First-principles data

Calculations on a carbon dopant on an aluminum site in amorphous Al₂HfO₅ (arithmetic mean over sites) with HSE06 (remark: this method failed its lab check; a learned potential made the glass) yield a donor level (+1/0) above Ev of 4.61 eV, a donor level (+1/0) below Ec of 1.12 eV, an acceptor level (0/-1) above Ev of 3.13 eV, an acceptor level (0/-1) below Ec of 2.60 eV, a transition level (+1/-1) above Ev of 3.87 eV and a transition level (+1/-1) below Ec of 1.86 eV.
Calculations on BeO in F-43m with r²SCAN0 yield a V/N of 6.7 Å3/atom. Experiment gives BeO (P63mc) a volume of 6.90 Å³/atom (diffraction).
With r²SCAN with HSE06 band edges, we obtain for a gallium antisite on the germanium site in Ga2 Ge1 N4 Zn1 in I4̄2m, tetragonal (chemical potential limit: equilibrium with host decomposition phases) (remark: further charges may be stable) a formation energy E_f of the defect with charge +1 for a Fermi level at the top of the valence band of 2.75 eV, a formation energy E_f of the defect with charge 0 for a Fermi level at the top of the valence band of 2.33 eV and a formation energy E_f of the defect with charge -1 for a Fermi level at the top of the valence band of 2.76 eV.
Calculations on Ag on Ga's site in AgGaTe2 in I-42d with r²SCAN+rVV10 with HSE06 band edges yield an acceptor level (0/-1) above Ev of 0.08 eV, an acceptor level (0/-1) below Ec of 1.16 eV, a double acceptor level (-1/-2) above Ev of 0.38 eV and a double acceptor level (-1/-2) below Ec of 0.86 eV.